DFT results

1. Nb2FeNiSn2 (I-42d): r2SCAN meta-GGA ordinary refractive index 4.909, nc 4.955
2. ferroelectric KDP (potassium dihydrogen phosphate): r2SCAN meta-GGA na 1.517, refractive index nb (E ∥ b) 1.503, nc 1.472 [measured: KH2PO4 (I-42d): refractive index = 1.51 (in the basal plane, typical value), refractive index = 1.4698 (at 546 nm, along c, 293 K)]
3. barium zinc fluoride (No. 36): r2SCAN meta-GGA na 1.566, refractive index nb (E ∥ b) 1.534, nc 1.555 [measured: refractive index = 1.517 (at 530 nm, along c)]
4. CuAlGeTe4 (I-4): r2SCAN and r2SCAN+rVV10 ordinary refractive index 3.474, nc 3.420
5. Zn3TeS2 (Cc): r2SCAN meta-GGA refractive index for light polarized at θ = 55° from z and φ = 0° from x 2.511, refractive index nb (E ∥ b) 2.516, refractive index for light polarized at θ = 35° from z and φ = 180° from x 2.527
6. lithium arsenate (No. 31): r2SCAN meta-GGA na 1.629, refractive index nb (E ∥ b) 1.623, nc 1.643
7. defect chalcopyrite zinc gallium telluride: r2SCAN meta-GGA ordinary refractive index 3.004, nc 3.028
8. potassium iodate (No. 146): r2SCAN meta-GGA ordinary refractive index 1.845, nc 1.725 [measured: KIO3 (P1): refractive index = 1.6967 (single crystal, at 589.3 nm, least principal value); KIO3 (triclinic, P1): refractive index = 1.6959 (single crystal, at 589 nm, least principal value, 298 K)]
9. boron nitride (No. 42): r2SCAN meta-GGA na 2.110, refractive index nb (E ∥ b) 1.617, nc 2.117 [measured: BN (P63/mmc): refractive index = 1.5333 (single crystal, at 1000 nm, along c, imaging spectroscopic ellipsometry); BN (phase not stated): refractive index = 2.08 (in the basal plane, at 540-2400 GHz)]
10. GeSe2 (Fdd2): r2SCAN and r2SCAN+rVV10 na 2.524, refractive index nb (E ∥ b) 2.539, nc 2.346 [measured: GeSe2 (phase not stated): refractive index = 3.32 (at 589 nm, greatest principal value), refractive index = 2.83 (at 589 nm, middle principal value)]
11. calcium gluconate (No. 5): r2SCAN and r2SCAN+rVV10 refractive index for light polarized at θ = 55° from z and φ = 0° from x 1.540, refractive index nb (E ∥ b) 1.597, refractive index for light polarized at θ = 35° from z and φ = 180° from x 1.618
12. Ba4BiSbO (I4mm): r2SCAN meta-GGA ordinary refractive index 2.923, nc 2.829
13. AlCu₂InTe₄ (No. 82): r2SCAN and r2SCAN+rVV10 ordinary refractive index 3.155, nc 3.114
14. Nb₉O₂₅P (No. 82): r2SCAN meta-GGA ordinary refractive index 2.223, nc 2.252
15. zinc telluride (No. 181): r2SCAN and r2SCAN+rVV10 ordinary refractive index 3.166, nc 3.545 [measured: ZnTe (cubic, F-43m): refractive index = 2.99 (at 633 nm); ZnTe (zincblende, F-43m): refractive index = 2.7 (300 K)]
16. F₃O₄PSn₃ (No. 146): r2SCAN meta-GGA ordinary refractive index 1.838, nc 1.834
17. PZT 50/50 (No. 160): r2SCAN meta-GGA ordinary refractive index 2.503, nc 2.408 [measured: PbZr0.5Ti0.5O3 (alloy, P4mm): refractive index = 2.54 (film, ellipsometry at 633 nm)]
18. Sm3GaO6 (Cmc21): r2SCAN meta-GGA na 1.984, refractive index nb (E ∥ b) 1.978, nc 2.012
19. Ga₂Mg₃S₆ (No. 146): r2SCAN meta-GGA ordinary refractive index 2.098, nc 2.081
20. Cd₂Mg₂SeTe₃ (No. 5): r2SCAN and r2SCAN+rVV10 refractive index for light polarized at θ = 42° from z and φ = 180° from x 2.417, refractive index nb (E ∥ b) 2.418, refractive index for light polarized at θ = 48° from z and φ = 0° from x 2.421
21. Cu₃P₁₁ (No. 8): r2SCAN meta-GGA refractive index for light polarized at θ = 66° from z and φ = 180° from x 3.482, refractive index nb (E ∥ b) 3.548, refractive index for light polarized at θ = 24° from z and φ = 0° from x 3.569
22. AsS₂ (No. 4): r2SCAN and r2SCAN+rVV10 refractive index nb (E ∥ b) 2.587, refractive index for light polarized at θ = 89° from z and φ = 180° from x 2.732, refractive index for light polarized at θ = 1° from z and φ = 0° from x 2.842
23. Cl₄CuGa (No. 112): r2SCAN meta-GGA ordinary refractive index 1.758, nc 1.827